First-principles data

r2SCAN shifted to the HSE06 gap run on Gd2B4O9 (P-1) finished: static index of refraction (electronic only) = 1.77, ε∞ = 3.13, real part of the complex refractive index at 589 nm = 1.78, static electronic birefringence = 0.030, birefringence Δn at 589 nm = 0.030, reciprocal dispersive power = 89
Boltzmann equation in r2SCAN+rVV10 run on alpha-tin selenide finished: Wigner coherence term as a fraction of the total lattice thermal conductivity at 300 K (r2SCAN, Boltzmann transport) = 4.09 %, minimum over directions of the lattice thermal conductivity κl at 300 K from r2SCAN Boltzmann transport = 0.94 W/(m·K), mean ratio of phonon line width to phonon frequency at 300 K (DFT-BTE, r2SCAN) = 1.82 %, direction-averaged lattice contribution to the thermal conductivity at 300 K from Boltzmann transport theory at the r2SCAN level = 1.75 W/(m·K); vs observed: thermal conductivity = 0.65 W/(m K) (polycrystal, 300 K, total)
DFT (r2SCAN) run on stack with a mixed oxide of holmium (75%) and tungsten (25%) between amorphous SiO₂ and amorphous HfO₂ (remark: a learned potential made the glass) finished: increase in stack thickness = 2.92 Å, formation energy per cation from the crystalline oxide = -0.047 eV
r2SCAN shifted to the HSE06 gap run on KGdBeF6 (P21/m) finished: RI at 589 nm (vibration direction 55° from a) = 1.43, refractive index at 589 nm at 33° to the c axis = 1.44, b-axis refractive index at 589 nm = 1.45
HSE06+BSE run on GeN₂OSi (P1), +1.5% isotropic strain within the (001) plane finished: RI at 589 nm (incl. excitons) = 2.007
HSE12s run on BaBi₂O₂SrTe₃ (Cm), cell parameters taken from BaSrBi₂O₂Se₃ finished: theoretical Eg = 1.1 eV
DFT (r2SCAN) run on Ga₃Pt₇ (C2/m) finished: average Bader volume per Pt atom = 17.1 Å^3, average Bader volume per Ga atom = 9.9 Å^3
LDA (VWN) run on I₄In₂Se (I4/mmm) finished: mh* (harmonic average over directions) = 0.381 mₑ
r2SCANh run on CRe₂ (P6₃/mmc) finished: B0 = 441 GPa; vs observed: bulk modulus = 375 GPa (single crystal, single-crystal XRD under compression)
DFT (r2SCAN) run on Sc2MgSn3 (C2/c) finished: C46 = -11.2 GPa
DFT (r2SCAN) run on Ag₂InY₂ (P4/mbm) finished: electric field gradient Vzz at Y = -3.93 ×10²¹ V/m², asymmetry parameter of the electric field gradient at Y = 0.90, electric field gradient Vzz at Ag = 6.19 ×10²¹ V/m², asymmetry parameter of the electric field gradient at Ag = 0.63, electric field gradient Vzz at In = 8.61 ×10²¹ V/m², asymmetry parameter of the electric field gradient at In = 0.00
DFT (r2SCAN) run on AlCaNaO₇Si₂ (P2₁) finished: ΔE_hull = 1 meV/atom, cohesion energy = 6.10 eV atom⁻¹, mass density = 2.92 g cm⁻³; vs observed: AlCaNaO7Si2 (melilite, P-421m): density = 2.912 g/cm³ (X-ray)
r2SCAN+rVV10 run on NH4VO2(SO4)·3H2O (P21) finished: average Bader charge of N = -1.16 e, average Bader charge of H = 0.58 e, average Bader charge of V = 2.30 e, average Bader charge of S = 4.08 e, average Bader charge of O = -1.23 e
DFT (r2SCAN) run on FePt4Cu3 (P4/mmm) finished: average Bader volume per Fe atom = 9.4 Å^3, average Bader volume per Pt atom = 17.2 Å^3, average Bader volume per Cu atom = 10.2 Å^3
r2SCAN+rVV10 run on Pa2O2SeS2 (R-3m) finished: exfoliation energy per unit area = 20.5 meV/Å^2, exfoliation energy E_exf = 37 meV/atom, ionisation energy of the monolayer = 6.32 eV, monolayer electron affinity χ = 5.35 eV
r2SCAN+U run on Ca₃Fe₂O₈Ti (P2₁) finished: conduction-band effective mass = 6.80 mₑ
DFT (r2SCAN) run on S₂Sc₄Zn (Cmcm) finished: formation energy from the elements = -1.3 eV atom⁻¹
DFT (r2SCAN) run on Ga₄In₇Sr₃ (C2/m) finished: strontium 4d density of states at the Fermi energy per eV per strontium atom = 0.30, indium 5s density of states at the Fermi energy per eV per indium atom = 0.10, indium 5p density of states at the Fermi energy per eV per indium atom = 0.24, gallium 4s density of states at the Fermi energy per eV per gallium atom = 0.055, gallium 4p density of states at the Fermi energy per eV per gallium atom = 0.26
r2SCAN+rVV10 run on AgMgIn4Se8 (R3m) finished: electric field gradient Vzz at Ag = 0.52 ×10²¹ V/m², asymmetry parameter of the electric field gradient at Ag = 0.00, electric field gradient Vzz at Mg = -0.05 ×10²¹ V/m², asymmetry parameter of the electric field gradient at Mg = 0.00, Mg quadrupolar coupling magnitude = 0.218 MHz, highest Mg NQR frequency = 0.065 MHz
DFT (r2SCAN) run on Ag₃In (C2/m), neutral Ag vacancy (site 3 of 3), in the indium-rich limit, using a cell of 32 atoms finished: defect formation energy = 0.5 eV
DFT (r2SCAN) run on Mo₃Ta (P4/nmm) finished: mass density = 12.04 g cm⁻³, energy relative to competing phases = -1 meV/atom, cohesion energy = 6.35 eV atom⁻¹, DOS at EF = 0.36 per eV per atom
DFT (r2SCAN) run on BaPtZn2P (I4mm) finished: R(450 nm) = 45 %, R(550 nm) = 39 %, R(633 nm) = 39 %, R(650 nm) = 41 %
hybrid DFT (HSE06) run on FeBr2F2 (Cmmm) finished: size of the largest magnetic moment inside any iron atomic sphere = 3.98 Bohr magnetons, size of the largest magnetic moment inside any fluorine atomic sphere = 0.18 Bohr magnetons
DFT (r2SCAN) run on As₃Ca₂Mg₅N₂ (I4/mmm) finished: ε″ (interband, 3 eV) = 3.0, ε″ (interband, 5 eV) = 9.5